compound & space group & case & functional & remark & calculated band gap [eV] & experiment \\
\hline
wurtzite SiGe & P63mc & - & r2SCAN & - & 0.66 & Si0.5Ge0.5 (alloy, amorphous): optical gap = 1.45 eV (film, hydrogenated a-Si,Ge:H, about 50 at.% Ge, glow discharge, Tauc plot) \\
CdInAlTe4 & I-4 & - & HSE06 & - & 1.67 & - \\
LaGaAs & I-4m2 & -1% biaxial strain in the (100) plane & PBEsol & - & 0.00 & - \\
Ba3Ho4O9 & R3 & - & HSE06 & 4f levels left out & 5.12 & - \\
InZrSe3 & P-3m1 & - & HSE06 & - & 1.02 & - \\
ordered VS0.5Se0.5Te & P3m1 & - & HSE06 & - & 0.00 & - \\
CdZnS2 & R3m & - & LDA & - & 1.24 & - \\
ReP3 & Pnma & - & HSE06 & - & 0.55 & - \\
La4Ti3O12 & R-3 & - & HSE06 & - & 4.57 & band gap = 3.95 eV (powder, diffuse reflectance onset) \\
RbKTeSe2 & Cm & - & GW (G0W0@r2SCAN) & - & 2.05 & - \\
rutile-type rhodium dioxide & - & - & LDA & - & 0.00 & - \\
potassium hexafluorobismuthate & R-3 & - & HSE06 with spin-orbit coupling & - & 5.52 & - \\